First-principles data

SrAg2Au [Cmcm] / DFT-r2SCAN / formation enthalpy -0.40 eV/atom
P21/c MoO2(10-1) on F-43m AlSb(110) / r²SCAN+rVV10 (remark: this method failed a lab check: work of separation) / interfacial work of separation 1.27 J m⁻²
GaN covered by a-Si0.6Al0.4O1.8 / r²SCAN with hybrid band edges (remark: a learned potential made the glass; this method failed a lab check: barrier for electrons) / conduction band offset (Si0.6Al0.4O1.8 relative to GaN) 4.02 eV
ilmenite-type MgGeO3 [R-3] / DFT-r2SCAN / modulus of rigidity 108 GPa / modulus of elasticity 271 GPa / Poisson's coefficient ν 0.26 / density ρ 4.96 g cm⁻³ / B 186 GPa / AU 0.34 [experiment: density = 4.97 g/cm³ (ilmenite), bulk modulus = 195 GPa (ilmenite)]